GdWN3 in Pna21
functional: DFT-HSE06
calculated least direct gap: 2.08 eV

TiNb₅Ir₂ in No. 115
functional: DFT-r2SCAN
superconducting temperature at other mu star (0.10): 0.47 K
superconducting temperature at other mu star (0.16): 0.00 K

1L MoSe₂ in contact with WSi₂ (110)
functional: r²SCAN+rVV10
unrelaxed work of separation: 0.872 J/m²
spacing: 2.74 Å
work function of the contact: 4.26 eV
change of vacuum level on adding the sheet: 0.133 eV

3C-silicon carbide, +1% biaxial strain in the (111) plane
functional: DFT-r2SCAN
lowest optical phonon at the zone centre (negative if imaginary): 777.0 cm⁻¹

yttrium calcium oxyborate in No. 8, at 300 K
functional: DFT-r2SCAN
median speed (heat carriers): 2.8 km/s

Sc₉In₃N₂ in No. 164
functional: DFT-r2SCAN
bulk modulus: 91 GPa

Sr₂IrCuC in No. 123
functional: DFT-r2SCAN
shear modulus: 35.6 GPa
Young's modulus: 91.3 GPa
Poisson ratio: 0.28
density: 6.44 g/cm³
hydrostatic bulk modulus: 61.5 GPa
universal anisotropy index: 5.1

Na₄PbTi₃(CN₂)₈ in No. 166
functional: DFT-r2SCAN
formation energy: -0.47 eV/atom

Sr₂AgCl₆ in No. 14
functional: r²SCAN+rVV10
energy above hull: 14 meV/atom
cohesive energy: 3.79 eV/atom
density: 3.62 g/cm³

β-magnesium sulfate, F dopant on an O site, site 4c at 0.12 0.25 0.77
functional: DFT-HSE06
transition level above valence band (+1/-1): 3.68 eV
transition level below conduction band (+1/-1): 4.16 eV

amorphous SiSrAlON (24.1 at.% Si, 14.8 at.% Sr, 3.4 at.% Al, 36.9 at.% O and 20.8 at.% N)
functional: r²SCAN+rVV10
remark: a learned potential made the glass
density: 3.484 g/cm³
Young's modulus: 91.867 GPa
mean coordination of the cations: 4.949
mean bond length: 2.141 Å
formation energy: -2.432 eV/atom

high-pressure clinoenstatite (magnesium metasilicate) in No. 15, Nb dopant on a Si site, 1 in 8
functional: r²SCAN+rVV10
net spin moment of the cell: 1 μB
largest spin moment on one atom: 0.450 μB

Li₄PaPu₃S₈ in No. 166
functional: DFT-HSE06
calculated gap of one spin: 3.58 eV

IrSb3 in Im-3, on the r2SCAN structure
functional: r²SCAN with independent particles and HSE06's gap, where absorption reaches 1 per μm
calculated optical gap: 0.78 eV

CAs₂O₅ in No. 1
functional: r²SCAN+rVV10 shifted to the HSE06 gap
onset of direct absorption at 1 per μm: 5.44 eV
calculated onset above band gap: 0.07 eV
onset of direct absorption at 10 per μm: 6.06 eV
direct absorption at 589 nm: 0.00 per μm
efficiency of an ideal solar cell 0.5 μm thick by direct absorption: 0.0 %

lithium cerium tetraphosphate in No. 15
functional: r²SCAN+U
bulk over shear modulus: 1.69
longitudinal sound speed: 5.52 km/s
transverse sound speed: 3.18 km/s
mean sound speed: 3.53 km/s
Debye temperature: 447 K
minimum lattice thermal conductivity: 1.2 W/(m K)

monoclinic aluminum niobate in No. 12, H interstitial
functional: r²SCAN with HSE06 band edges
transition level above valence band (+1/0): 3.68 eV
transition level below conduction band (+1/0): 1.00 eV

nickel(II) arsenate in No. 2
functional: r²SCAN+U
rms displacement along one axis at 298 K (Ni): 0.078 Å
rms displacement along one axis at 298 K (As): 0.062 Å
rms displacement along one axis at 298 K (O): 0.080 Å

Ag₂FeNpO₆ in No. 12, 237Np nuclear gamma resonance (NGR) spectrum
functional: DFT-r2SCAN
isomer shift against NpAl2 (Np): -75 mm/s

Rb₄CdBr₆ in No. 167
functional: r²SCAN+rVV10
volume: 35.5 Å³/atom
measured: volume = 36.26 Å³/atom (diffraction)

a-Al₀.₈Mg₀.₂O₁.₄/4H-SiC
functional: r²SCAN with hybrid band edges
remark: a learned potential made the glass
hole barrier: 2.891 eV

KRuTeO6 in P312
functional: DFT-r2SCAN
distance to the next valence band of its spin: 0.11 eV

Co₆NiRh in No. 187
functional: DFT-r2SCAN
interband ε2 (0.5 eV): 58
interband ε2 (0.75 eV): 33
interband ε2 (1 eV): 30
interband ε2 (1.25 eV): 41
interband ε2 (1.5 eV): 50
interband ε2 (2 eV): 37

MnAg₂Au in No. 25
functional: DFT-r2SCAN
electrons per atom (filled shells, Mn 3d): 5.5
band centre from the Fermi level (filled shells, Mn 3d): -3.49 eV
electrons per atom (filled shells, Ag 4d): 9.9
band centre from the Fermi level (filled shells, Ag 4d): -4.89 eV
electrons per atom (filled shells, Au 5d): 9.7
band centre from the Fermi level (filled shells, Au 5d): -4.83 eV

SiSeS in No. 14
functional: r²SCAN+rVV10
energy above hull: 5 meV/atom
cohesive energy: 4.15 eV/atom
density: 3.08 g/cm³
measured: SiSeS (phase not stated): density = 2.67 g/cm³ (orthorhombic, shock-synthesised, X-ray density)

Na₄PuO₄ in No. 12
functional: r²SCAN shifted to the HSE06 gap
refractive index at 589 nm (at 29° from a): 1.74
refractive index at 589 nm (along b): 1.83
refractive index at 589 nm (at 61° from c): 1.95

C₁₆H₁₃N₃O₄ in No. 2
functional: r²SCAN+SOC
valence spin splitting: 0.00 meV
valence spin splitting coefficient α: 0.00 eV Å
conduction spin splitting: 0.00 meV
conduction spin splitting coefficient α: 0.00 eV Å

1T-PtS2 in P-3m1
functional: BLYP
remark: it relaxed far from the starting structure; the highest polar mode's
TO phonon at Γ: 303 cm⁻¹

Sr₂YCu₂CoO₇ in No. 69
functional: r²SCAN+U shifted to the HSE06 gap
refractive index at 589 nm (along a): 2.47
refractive index at 589 nm (along b): 2.45
refractive index at 589 nm (along c): 2.11

Tb₁₁In₆Ge₄ in No. 139
functional: DFT-r2SCAN
states at the Fermi level per eV per atom of its element (Tb 5d): 0.47
states at the Fermi level per eV per atom of its element (In 5s): 0.019
states at the Fermi level per eV per atom of its element (In 5p): 0.39
states at the Fermi level per eV per atom of its element (Ge 4s): 0.005
states at the Fermi level per eV per atom of its element (Ge 4p): 0.13

CaZn3Ge2 in C2/m
functional: DFT-r2SCAN
shear modulus: 22.3 GPa
Young's modulus: 60.1 GPa
Poisson ratio: 0.34
density: 5.66 g/cm³
hydrostatic bulk modulus: 63.9 GPa
universal anisotropy index: 2.0

BaMgMnF7 in P21/c, (010) surface, ending in 2 F over BaF
functional: r²SCAN+U
tensile surface stress averaged over directions: 0.5 N/m